Simulation summary

| Formula | Space group | System | observed | Functional | Remark | Volume [Å³ per atom] |
|---|---|---|---|---|---|---|
| Ba₂MgIn₆ | P3̄m1 | - | - | r²SCAN | - | 29.8 |
| ScZr₂Rh₄Zn | R3̄m | - | - | PET-MAD-S 1.6 (machine-learned potential) | - | 16.3 |
| C₂H₆Cd | P2₁/c | under 1 GPa pressure | C2H6Cd (P21/c) at ambient pressure: volume = 11.16 Å³/atom (150 K, diffraction) | rVV10 | - | 9.5 |
| FrKCl₂ | R3̄m | - | - | r²SCAN | - | 37.9 |
| Zr₂NbSb | Ama2 | - | - | PET-OMAD-S (machine-learned potential) | - | 20.1 |
| orthorhombic terbium manganite | - | - | volume = 11.49 Å³/atom (diffraction) | PBE0 | - | 11.4 |
| Zn2P2S6 | C2/m | - | - | MS2 | - | 21.1 |
| Ta₅Cr₄ | I4/mmm | under biaxial strain of -1% in the (110) plane | - | SevenNet-l3i5 (machine-learned potential) | - | 15.3 |
| ScAl₂Ga₆ | P6/mmm | - | - | SevenNet-0 (machine-learned potential) | - | 17.8 |
| wurtzite CdO | P63mc | started as wurtzite | CdO (Fm-3m): volume = 12.94 Å³/atom (diffraction) | LDA | - | 15.4 |
| W₃TaB₄ | Amm2 | under biaxial strain of +3% in the (100) plane | - | PBEsol | - | 10.9 |
| Mo2SeTe3 | Pm | -1.5% uniaxial strain along [100] | - | rVV10 | - | 25.7 |
| Ti2FeIr2PdZn2 | P-4m2 | - | - | r²SCAN | - | 13.7 |
| La₂Cu₄ZnGe₃ | P4̄m2 | - | - | r²SCAN | - | 18.0 |
| CaAl2Si2-type BaMg₂As₂ | - | - | - | r²SCAN | - | 27.0 |
| NaInO₂ (sodium indate) | I4̄2d | - | - | HISS | doubtful: it relaxed to a cell whose proportions differ from the given one's by over 8% | 15.7 |
| In₂Ga₃P₃As₂ | R3m | under biaxial strain of +1% in the (112̄0) plane | - | r²SCAN | - | 23.8 |
| NiMnRuO₄ | Imma | - | - | r²SCAN+U | - | 11.2 |
| Pd11Se10 | P4/mmm | - | - | PBEsol | - | 18.5 |
| Zr₃TiV₄Ge₄ | I4mm | - | - | r²SCAN | - | 16.4 |
| GdLu7O12 | I212121 | - | - | r²SCAN | - | 14.1 |
| Ti₄MoCo₃ | P4/mmm | - | - | PBEsol | - | 13.3 |
| NaFeInF₆ | P4₂nm | - | - | r²SCAN+U | - | 13.4 |
| Ga₆AlAsSb₆ | R3m | under biaxial strain of -2% in the (0001) plane | - | PBEsol | - | 27.0 |
| Sc₄In₂O₉ | P3̄c1 | - | - | r²SCAN | - | 12.1 |
| In2USe3 | C2/m | - | - | r²SCAN+rVV10 | - | 29.1 |
| LaGa₃Ge | Cmcm | - | - | r²SCAN | - | 21.0 |
| TaPd₂ | Cmcm | under biaxial strain of -0.8% in the (001) plane | unstrained TaPd2 (Immm): volume = 15.36 Å³/atom (diffraction) | LDA | - | 15.1 |
| RbEuSe₂ | R3̄m | - | - | PBEsol | - | 31.2 |
| Sn₄SbAs₂ | I4̄2m | - | - | r²SCAN+rVV10 | - | 29.8 |
| BaSc4O6 | Cmcm | - | - | r²SCAN | - | 12.6 |
| V6Rh5Pd | Pm | - | - | r²SCAN | - | 13.6 |